cubic intermetallic ZrIrCoAl (F-43m), (001) biaxial strain, ε = +2.4%; PBEsol+DMFT; electronic heat capacity coefficient: 17.240 mJ/(mol K²)
cubic calcium zinc nitride Ca6Zn2N (Fm-3m); r2SCAN; E_above_hull: 33 meV per atom; cohesive energy (E_coh): 2.63 eV per atom; electronic density of states at the Fermi level N(EF): 0.60 per eV per atom; band-structure Sommerfeld coefficient γ_band: 12.78 mJ/(mol K²); density: 2.61 g/cc
tetragonal intermetallic Y3NbRu4 (P4/mmm); r2SCAN; E_above_hull: 31 meV per atom; cohesive energy (E_coh): 5.83 eV per atom; electronic density of states at the Fermi level N(EF): 0.36 per eV per atom; band-structure Sommerfeld coefficient γ_band: 6.80 mJ/(mol K²); density: 8.56 g/cc
W4Fe2C (Fd-3m); r2SCAN; E_above_hull: 107 meV per atom; cohesive energy (E_coh): 6.92 eV per atom; electronic density of states at the Fermi level N(EF): 0.55 per eV per atom; band-structure Sommerfeld coefficient γ_band: 9.17 mJ/(mol K²); density: 15.65 g/cc; ΔHf (incl. SOC): 0.069 eV per atom
orthorhombic intermetallic NbRuPdCu (Pmmm); PBEsol+DMFT; electronic heat capacity coefficient: 2.360 mJ/(mol K²)
hexagonal titanium cobalt silicide TiCoSi (P-62m); PBEsol+DMFT; electronic heat capacity coefficient: 7.449 mJ/(mol K²)
Ru4AlSn3 (Im-3m); PBEsol; mean linear thermal expansivity at 300 K: 9.162 ×10⁻⁶ K⁻¹; Grüneisen constant γ at 300 K: 2.213; Cp at 300 K: 192.48 J/(mol K); standard entropy at 298.15 K: 253.92 J/(mol K)
tetragonal intermetallic Nb8Sn (I4/mmm); r2SCAN; E_above_hull: 51 meV per atom; cohesive energy (E_coh): 6.13 eV per atom; electronic density of states at the Fermi level N(EF): 1.11 per eV per atom; band-structure Sommerfeld coefficient γ_band: 23.58 mJ/(mol K²); density: 8.61 g/cc; ΔHf (incl. SOC): -0.050 eV per atom
hexagonal tantalum molybdenum chromium nitride Ta2MoCrN4 (P-6m2); PBEsol+DMFT; electronic heat capacity coefficient: 12.784 mJ/(mol K²)
rhombohedral vanadium iridium carbide V2IrC (R-3m); PBEsol+DMFT; electronic heat capacity coefficient: 8.888 mJ/(mol K²)
tetragonal calcium nickel arsenide CaNi2As2 (P4/nmm), (001) biaxial strain, ε = -3%; PBEsol+DMFT; electronic heat capacity coefficient: 8.515 mJ/(mol K²); vs observed: CaNi2As2 (I4/mmm): Sommerfeld coefficient = 9.3 mJ/(mol K²) (from 2 to 10 K, from the heat capacity, on a single crystal)
LaYGe3 (Cmcm); r2SCAN; E_above_hull: 43 meV per atom; cohesive energy (E_coh): 4.76 eV per atom; electronic density of states at the Fermi level N(EF): 0.60 per eV per atom; band-structure Sommerfeld coefficient γ_band: 7.15 mJ/(mol K²); density: 6.27 g/cc